| Crystal | Space group | System | Functional | Remark | Result | observed |
|---|---|---|---|---|---|---|
| La6Ga11TaO28 | C2 | - | DFT-r2SCAN | - | effective electron mass in the c direction 0.43 m0; b-axis electron effective mass 0.60 m0; electron effective mass perpendicular to the bc plane 0.62 m0 | - |
| ZrPt2S3Se3 | Cm | - | HSE06+D3(BJ) | - | calculated Eg 1.14 eV | - |
| AuYO2 | #194 | Vac_Y (q = 0) center, 32-atom cell | DFT-PBEsol | - | net spin magnetic moment per cell 2.998 Bohr magnetons; maximum site-projected spin moment 0.225 Bohr magnetons | - |
| YbCl2 | #61 | - | DFT-r2SCAN | - | elastic shear modulus 18.7 GPa; modulus of elasticity 48.0 GPa; Poisson ratio 0.29; mass density 5.44 g/cm^3; K 36.7 GPa; universal elastic anisotropy index 0.23 | density = 5.27 g/cm³ |
| C14H16Ag2F6N6O8S2 (20-1) surface | #12 | F termination above C, 2 F, 2 O, S, 2 H, OH, O, H, 2 H, CH2 and 3 C | r2SCAN+rVV10 | - | specific surface energy 0.17 J m-2 | - |
| Al3NiPt2 | #160 | -0.5% biaxial strain in the (11-20) plane | DFT-r2SCAN | - | lowest q = 0 optical phonon frequency ν_opt (minus sign if imaginary) 71.29 cm^-1 | - |
| K3Se2S | #189 | - | strained cells' levels (r2SCAN, without spin-orbit coupling) | - | conduction-band deformation potential 1.7 eV | - |
| Ti6NiAl2 | P-62m | - | DFT-r2SCAN | - | average Ti Bader charge 0.89 e; average Ni Bader charge -2.19 e; average Al Bader charge -1.56 e | - |
| Sc2FeRh | P4/mmm | - | DFT-r2SCAN | - | calculated Eg 0.00 eV | - |
| CrIn2SbO8 | #65 | - | DFT-HSE06 | - | calculated Eg 1.64 eV | - |
| La4N2Te2Se | #12 | - | DFT-HSE06 | - | electronic dielectric constant 7.29; index of refraction (n) 2.70; Δn 0.105; reflectance in the transparent region below the gap 0.211; electronic polarizability volume 39.7 Å³ per formula unit | - |
| chalcopyrite CdGeAs2 | #122 | holes in the valence band | HSE06+SOC | - | S (600 K, doping 1e+18 cm⁻³) 481 μV/K; S (600 K, doping 1e+19 cm⁻³) 299 μV/K; S (600 K, doping 1e+20 cm⁻³) 158 μV/K; S (600 K, doping 1e+21 cm⁻³) 70 μV/K | - |
| A15 Ta3Au | Pm-3n | Na substituting for Au, 1 in 8 | DFT (LDA) | doubtful: it includes the strain energy of another functional's geometry | energy of substitution 3.82 eV | - |
| SrRhH5 | Pbcm | - | DFT-r2SCAN | - | EFG tensor eigenvalue Vzz for Sr -0.59 ×10²¹ V/m²; asymmetry parameter η of the Sr EFG tensor 0.48; Sr quadrupolar coupling constant CQ (absolute value) 4.38 MHz; highest nuclear quadrupole resonance frequency of strontium 0.716 MHz; EFG tensor eigenvalue Vzz for Rh -10.1 ×10²¹ V/m²; asymmetry parameter η of the Rh EFG tensor 0.10 | - |
| BaRh(SO4)2 | P-1 | - | DFT-r2SCAN | - | Curie–Weiss θ -0.47 K | - |
| Cu2GdLaO2Te2 | #99 | - | DFT-r2SCAN | - | Neel temperature 2.3 K; T_MFA 5.9 K; Curie–Weiss θ -6.7 K; energy width of the spin-wave spectrum 0.44 meV; fastest spin-wave speed 0.19 km/s | - |
| AgMgCl3 | #148 | +4.5% biaxial strain in the (0001) plane | DFT (LDA) | - | lowest q = 0 optical phonon frequency ν_opt (minus sign if imaginary) 23.47 cm^-1; relative permittivity εr (electronic contribution, averaged over directions) 3.789; long-wavelength refractive index n∞ averaged over polarisation directions 1.946; ne − no -0.083 | - |
| Zn5Nb4 | #139 | - | DFT-r2SCAN | - | position of the reflectivity dip 430 nm; minimum reflectance of the dip 49 % | - |
| C10H5BrO3 | #2 | - | r2SCAN+rVV10 | - | volume per atom 10.7 Å³/atom | volume = 11.13 Å³/atom (100 K, diffraction) |
| AuFr2AsCl6 | #225 | - | r2SCAN+rVV10 | - | highest nuclear quadrupole resonance frequency of chlorine 19.1 MHz | - |
| GaNi12Sb3 | #123 | - | DFT-r2SCAN | - | Ni–Ga nearest-neighbor distance 2.50 Å; Ni–Ni nearest-neighbor distance 2.50 Å; Ni–Sb nearest-neighbor distance 2.58 Å | - |
| Gd(SH)S | P21/m | - | DFT-r2SCAN | - | H quadrupolar coupling constant CQ (absolute value) 0.152 MHz; highest nuclear quadrupole resonance frequency of hydrogen 0.115 MHz | - |
| IrAsP | P21/c | - | DFT-r2SCAN | - | elastic shear modulus 127 GPa; modulus of elasticity 310 GPa; Poisson ratio 0.22; mass density 10 g/cm^3; K 186 GPa; universal elastic anisotropy index 0.39 | - |
| Gd2ZnS2O14Te2 | #2 | - | r2SCAN and HSE06 | - | electronic dielectric constant 3.19; lattice contribution to the static dielectric constant 6.06; index of refraction (n) 1.79; Δn 0.099; reflectance in the transparent region below the gap 0.079; electronic polarizability volume 29.4 Å³ per formula unit | - |